Calculated properties

optB86b-vdW run on Cr3Si (space group Pm-3n) finished: average volume per atom = 11.3 A^3/atom; vs expt.: volume = 11.81 Å³/atom (diffraction)
r2SCAN+SOC run on CuH4Na3 (space group Pmn21) finished: electronic band gap at the r2SCAN+SOC level = 2.41 eV